DFT results

AgBr5In (space group C2/c, #15) was studied in r2SCAN+rVV10, where its electric field gradient Vzz at Ag equals 6.85 ×10²¹ V/m², its Ag-site field-gradient asymmetry parameter equals 0.96, its electric field gradient Vzz at In equals 7.82 ×10²¹ V/m², its In-site field-gradient asymmetry parameter equals 0.46, its abs(CQ) for In equals 146 MHz and its highest-frequency In NQR line equals 23.9 MHz. Within r²SCAN, Hf4PS5 (space group C2/m, #12) is found to have a theoretical E_gap with SO coupling of 0.00 eV. Within HSE, MgO4V3 (space group I4/mmm, #139) is found to have a theoretical direct gap Eg^dir of 3.06 eV. CNS2Zr4 (space group P-3m1, #164) was studied in r²SCAN, where its S 3p orbital occupancy per atom equals 4.6 and its centre of gravity of the occupied S 3p states with respect to the Fermi energy equals -5.45 eV. Within r2SCAN+rVV10 with HSE06 band edges, a tetragonal Sr4P2O(001)/rhombohedral AlF3(10-14) stack, fit 3 is found to have a ΔEv (Sr4P2O relative to AlF3) of 6.37 eV and a ΔEc (Sr4P2O relative to AlF3) of -2.47 eV. a-ZrO2 covered by largely disordered NiTl, interfacial oxygen 4.5 nm⁻² was studied in r2SCAN with HSE06 band edges (remark: a learned potential made the glass; doubtful), where its ΦBp equals 3.215 eV. SrPr4Sn15C (space group P4/mmm) (no spin) was studied in r²SCAN, where its formation energy from the elements equals -0.32 eV atom⁻¹. Within r²SCAN, Ga3Pd4SnY2 (space group P-4m2, #115) is found to have an Y 4d contribution to N(EF) in states per eV per Y atom of 0.84, a Pd 4d contribution to N(EF) in states per eV per Pd atom of 0.30, a Ga 4s contribution to N(EF) in states per eV per Ga atom of 0.035, a Ga 4p contribution to N(EF) in states per eV per Ga atom of 0.49, a Sn 5s contribution to N(EF) in states per eV per Sn atom of 0.026 and a Sn 5p contribution to N(EF) in states per eV per Sn atom of 0.32. Ca3Ga4Ge2 (space group C2/m, #12) was studied in r²SCAN, where its Ge 4p orbital occupancy per atom equals 3.4 and its centre of gravity of the occupied Ge 4p states with respect to the Fermi energy equals -2.99 eV. Within r²SCAN, AuC2SbTi4 (space group P-6m2, #187) is found to have a bare conduction-electron plasma energy Ep of 3.48 eV, a smallest eigenvalue of the unscreened plasma frequency tensor of 3.11 eV, a lowest bulk plasmon energy of 15.40 eV, a quasi-static Q_LSPR (−ε1/ε2) at 633 nm of 0.35, an opaque-surface solar absorptance α_sol of 41 % and a visible light transmittance of a 10 nm film of 31 %. Within r2SCAN+rVV10, ZB indium phosphide is found to have a net spin moment of 0.00 Bohr magnetons per atom. B4H16KYb (space group C2/c, #15) was studied in r2SCAN shifted to the HSE06 gap, where its optical absorption edge at 1 μm⁻¹ (direct transitions only) equals 4.37 eV, its theoretical blueshift of the absorption onset from the bandgap equals 0.01 eV, its optical absorption edge at 10 μm⁻¹ (direct transitions only) equals 5.66 eV, its direct optical absorption coefficient α at λ = 589 nm equals 0.00 per μm and its theoretical maximum power conversion efficiency of a 0.5 μm thick solar cell from direct absorption equals 0.0 %. Within SevenNet-0 (machine-learned potential), Pb6Se7Sn (space group I4/mmm, #139) is found to have a C44 of 9.45 GPa, a Poisson's ratio (Hill) of 0.306, a longitudinal wave velocity of the polycrystalline aggregate of 2.927 km/s, a speed of sound (shear waves, polycrystal) of 1.548 km/s and a Debye temperature derived from elastic moduli of 166.2 K. Within r²SCAN, Ni2Pt4Rh3 (space group C2/m, #12) is found to have a bare plasma frequency ωpl of 4.91 eV, a root-mean-square Fermi velocity of 3.35 ×10⁵ m/s, a product of electrical resistivity ρ and carrier mean free path λ of 7.74 ×10⁻¹⁶ Ω m², a minimum plasma energy ħω_p of 4.25 eV, a plasma frequency along the direction where it is highest of 5.29 eV and a product of resistivity and electron mean free path along the most favourable axis of 6.96 ×10⁻¹⁶ Ω m². Within r²SCAN, ScMg2In (space group Amm2) is found to have a density of states at the Fermi energy of 0.50 per eV per atom. SRO (space group P2_1/m, #11) was studied in r²SCAN, where its highest phonon frequency ω_max equals 826 cm-1, its maximum ωLO(Γ) equals 826 cm-1, its phonon band center equals 335 cm-1, its first-moment Debye temperature equals 643 K, its largest phonon band gap equals 143 cm-1 and its zero-point vibrational energy equals 62.4 meV per atom. Experiment gives SrRuO3 (Pnma) a Debye temperature of 448 K (polycrystal, from elastic constants, speeds of sound). Within GGA-PBEsol, sodium tetrachlorozincate (space group Cmmm, #65) is found to have a lowest q = 0 optical phonon frequency ν_opt (minus sign if imaginary) of 74.62 cm-1, an average ε∞ of 2.746 and a n_avg (long-wavelength limit, mean over directions) of 1.657. Within HISS, a (100)-oriented Al4InN5 surface (space group I-4, #82) (thickness t = 7.1 Å) (remark: doubtful: it includes the strain energy of another functional's geometry) is found to have a surface energy σ of 3.74 J/m2. Zn3TeSe2 (space group Cc) was studied in r2SCAN with spin-orbit coupling, where its r²SCAN band gap including spin–orbit coupling equals 1.47 eV. Within r²SCAN, zinc chromate (space group Cmcm, #63) (for T = 300 K) is found to have a cubic anharmonic force as a percentage of the harmonic force at classical thermal displacements of 14, a percent of heat-carrying phonon scattering due to four-phonon processes of 8 and an off-diagonal contribution to lattice thermal conductivity in percent of 8. Br4I3Na8 (space group C2/m, #12) was studied in r2SCAN+rVV10, where its ρλ along the worst axis equals 562 ×10⁻¹⁶ Ω m² and its spin polarisation of the current equals -17 %. Within r2SCAN+rVV10 with HSE06 band edges, Fd-3m La2Zr2O7(110) on F-43m GaN(110) is found to have a ΔEv (La2Zr2O7 relative to GaN) of -1.26 eV and a ΔEc (La2Zr2O7 relative to GaN) of 1.29 eV. MgRh2W (space group P4/mmm, #123) (biaxially strained by +3% in the (100) plane) was studied in r²SCAN, where its lowest q = 0 optical phonon frequency ν_opt (minus sign if imaginary) equals 120.8 cm-1. Within r2SCAN+U, AlO6SbV (space group P4_2nm, #102) (for T = 300 K) is found to have a frequency below which phonons contribute 50% of κL in 100 nm grains of 134 cm-1 and a frequency below which phonons contribute 90% of κL in 100 nm grains of 346 cm-1. Within r²SCAN, NiAs-type magnesium selenide (for T = 600 K) is found to have a Λ_median of heat-carrying phonons of 5.1 nm, a median group velocity of heat-carrying phonons of 2.8 km/s and a median τph (heat carriers) of 1.8 ps. Within r²SCAN, Co5Ir2 (space group R-3m, #166) is found to have a D(E) averaged from about 0.4 eV below to about 0.4 eV above EF of 0.957 states/eV per atom, a spin polarization near the Fermi level of -57.25 % and a largest on-site spin moment of 1.977 μB. Within r²SCAN, Ag2BaInZn (space group Imm2, #44) is found to have a bare plasma frequency ωpl of 4.81 eV, a root-mean-square Fermi velocity of 6.92 ×10⁵ m/s, a product of electrical resistivity ρ and carrier mean free path λ of 15.8 ×10⁻¹⁶ Ω m², a minimum plasma energy ħω_p of 3.70 eV, a plasma frequency along the direction where it is highest of 5.53 eV and a product of resistivity and electron mean free path along the most favourable axis of 12.1 ×10⁻¹⁶ Ω m². Mo4Pt2Rh3 (space group C2/m, #12) was studied in r²SCAN, where its bare plasma frequency ωpl equals 4.71 eV, its root-mean-square Fermi velocity equals 4.24 ×10⁵ m/s, its product of electrical resistivity ρ and carrier mean free path λ equals 10.3 ×10⁻¹⁶ Ω m², its minimum plasma energy ħω_p equals 4.11 eV, its plasma frequency along the direction where it is highest equals 5.30 eV and its product of resistivity and electron mean free path along the most favourable axis equals 8.30 ×10⁻¹⁶ Ω m². Within r²SCAN, amorphous B2O3-Al2O3-CaO-Na2O (molar ratio 30.1:23.6:37.4:8.9) (remark: a learned potential made the glass) is found to have a low-frequency dielectric constant of 7.167. a (11-20)-oriented AsGaRa surface (space group P3m1, #156) (thickness t = 6.5 Å) was studied in HSE, where its E_vac − E_VBM equals 3.05 eV. The point defect Cd_Te in Cd3MgTe4 (space group Amm2, #38) (Wyckoff position 4d (0, 0.25, 0.88)) was studied in HSE (remark: further charges may be stable), where its (2+/0) defect level above the top of the valence band equals 1.18 eV, its (2+/0) defect level below the bottom of the conduction band equals 0.73 eV, its (0/1−) defect level above the top of the valence band equals 1.87 eV and its (0/1−) defect level below the bottom of the conduction band equals 0.05 eV. Ga2La5Te2 (space group Cmce, #64) was studied in r2SCAN+rVV10, where its site-projected magnetic moment of Ga equals -0.03 μB.